1. Cu₃La₄Ge (Pmm2, no. 25): MS-B86bl density of states within about 0.2 eV of the Fermi energy 1.041 states/eV per atom
2. Ag₂BaF₆ (P-31m, no. 162): HSE06 calculated band gap Eg 1.25 eV
3. CoMg₃Br₈ (R-3m, no. 166): r2SCAN+U+rVV10 average volume per atom 26.1 A^3/atom
4. Ta₃B₂S (P6₃/mmc, no. 194): r2SCAN ⟨V_Bader⟩(Ta) 12.5 Å^3, ⟨V_Bader⟩(B) 12.1 Å^3, ⟨V_Bader⟩(S) 18.5 Å^3
5. GaZnIrSc (F-43m, no. 216), (1 1 0) facet: r2SCAN surface energy σ 1.17 J/m^2
6. diamond cubic Si (Fd-3m), holes: HSE06+SOC maximum S²σ/τ at room temperature 16 ×10¹⁰ W/(m K² s), maximum S²σ/τ at 600 K 42 ×10¹⁰ W/(m K² s), maximum S²σ/τ at 900 K 75 ×10¹⁰ W/(m K² s)
7. Al₂MnI₂Br₆ (C2/m, no. 12): r2SCAN+U+rVV10 closest Al–Br contact distance 2.27 angstrom, closest Al–I contact distance 2.54 angstrom, closest Mn–Br contact distance 2.70 angstrom
8. Al₆Ga₁₂Pd (R-3, no. 148): r2SCAN volume-specific absorption cross-section σ_abs/V of a small sphere in H₂O (400–700 nm) 6.7 μm²/μm³, volume-specific absorption cross-section σ_abs/V of a small sphere in H₂O (700–1350 nm) 1.8 μm²/μm³
9. ZrNb3C4 (R-3m), (0001) surface, ending in half a plane of Nb over C, Nb, C and Zr: r2SCAN direction-averaged surface stress (tensile positive) 0.2 N/m
10. Mg₃Ca₄H₁₄ (P31m, no. 157), neutral v_Mg, 63-atom simulation cell: HSE06 calculated largest gap near EF 3.669 eV, calculated energy gap between occupied and unoccupied states 3.669 eV
11. RaCuAs (P63/mmc): r2SCAN+rVV10 enthalpy of formation -0.78 eV/atom
12. La8AuZn2 (C2/m): r2SCAN closest La–Zn contact distance 3.02 angstrom, closest La–Au contact distance 3.14 angstrom
13. Sc₂LiRb₃Cl₉ (P-3m1, no. 164): HSE06 calculated spin-resolved band gap (one channel) 5.71 eV
14. InScS₃ (Cc, no. 9), Sb_S (next to 2 In and 1 Sc), on 1 of 18 sublattice sites: r2SCAN+D3(BJ) unit-cell parameter a 3.891 angstrom, unit-cell edge length b 19.52 angstrom, unit-cell parameter c 6.316 angstrom, average nearest-neighbor distance at the 3-coordinate dopant site 2.922 angstrom, relative change in volume per atom 3.184 %
15. 4H-PbI₂ (P6₃mc, no. 186): HSE06 calculated band gap Eg 2.94 eV [measured: PbI2 (P63mc): band gap = 2.49 eV (nanostructure, 27 nm, 4 K, band-edge exciton photoluminescence peak wavelength)]
16. In₆Ir₆Sr (Immm, no. 71): r2SCAN ħω_p 3.61 eV, root-mean-square Fermi velocity 3.51 ×10⁵ m/s, ρ0λ product 15.5 ×10⁻¹⁶ Ω m², lowest free-carrier plasma energy 2.33 eV, maximum plasma energy ħω_p 5.28 eV, product of bulk resistivity and mean free path (ρ0λ) along the optimal axis 8.78 ×10⁻¹⁶ Ω m²